First-principles data

CsCoO2 [No. 98] by r2SCAN+U fit to orders, Monte Carlo → T_N (fit to magnetic configurations) 772 K; vs measured: CsCoO2 (Cmce): Néel temperature 423.7 K (by muon-spin relaxation)
MnNbF6 [P-1], transition: Néel by r2SCAN fit to orders, Monte Carlo → T_N (fit to magnetic configurations) 44 K
Mn2F5 [No. 5] by r2SCAN+U fit to orders, Monte Carlo → T_N (fit to magnetic configurations) 174 K; vs measured: Mn2F5 (phase not stated): Néel temperature 54 K (magnetic measurements)